Computed values

r²SCAN+rVV10 predicts that Ag5SbPON in P1 has a ΔHf of -0.36 eV/atom.
MS2 predicts that YCu2 in Imma has a ΔHf of -0.24 eV/atom.
DFT-r2SCAN gives Al2SnI6 in R3 (remark: doubtful: it includes the strain energy of another functional's geometry) a ΔHf of -0.78 eV/atom.
DFT-r2SCAN predicts that Y2RuRhGe2 in Pmc21 has a ΔHf of -0.92 eV/atom.
r²SCAN+D3(BJ) gives As2O3 in C2 a ΔHf of -1.23 eV/atom. In the lab, As2O3 (P21/c) shows a formation enthalpy of -654.7 kJ/mol (298.15 K, critical compilation of thermochemical measurements).
DFT-r2SCAN predicts that Ba2ZnSbO6 in Fm-3m has a ΔHf of -2.16 eV/atom.
PET-OMat-S (machine-learned potential) predicts that BaCdAu2As2 in P-3m1 has a ΔHf of -0.46 eV/atom.
r²SCAN+U predicts that CoScZrO5 in P2_1 has a ΔHf of -2.92 eV/atom.